Simulation summary

Calculations on Sc4Nb2Si3C3 (C2/c) with r²SCAN yield a mean atomic volume of 15 Å³ per atom.
Measurements on SrHI (P4/nmm) find a volume of 26.91 Å³/atom (diffraction). With r2SCAN+D3(BJ), we obtain for SrHI (P4/nmm) a mean atomic volume of 26 Å³ per atom.
With PET-OMat-S (machine-learned potential), we obtain for TaCo2Al5 (I4/mmm) a mean atomic volume of 14 Å³ per atom.
With HSE, we obtain for Y4Sc2WO12 (P1) a mean atomic volume of 13 Å³ per atom.
In experiments on LiCl (Fm-3m), the volume is 17.00 Å³/atom (diffraction). Calculations on LiCl (P63/mmc) with r²SCAN yield a mean atomic volume of 17 Å³ per atom.
Calculations on Ta4CrW3N4 (I4mm) ((001)-plane biaxial strain: +3%) with HSE yield a mean atomic volume of 12 Å³ per atom.
With r²SCAN, we obtain for Dy2Sn2O7 (Fd-3m) a mean atomic volume of 13 Å³ per atom.
Calculations on N2S3O2 (C2/c) (at 8 gigapascals) with r2SCAN+D3(BJ)-ATM yield a mean atomic volume of 13 Å³ per atom.
Calculations on Ti2NbPt (Fm-3m) with OFR2 yield a mean atomic volume of 16 Å³ per atom.
Calculations on Ti3NbRh4 (Pmma) with r²SCAN yield a mean atomic volume of 15 Å³ per atom.
Calculations on Ga5N2PSb2 (R3m) with GGA-PBEsol yield a mean atomic volume of 19 Å³ per atom.
In experiments on Mg2Cu (Fddd), the volume is 18.22 Å³/atom (diffraction). With WC, we obtain for Mg2Cu (P4/mmm) a mean atomic volume of 20 Å³ per atom.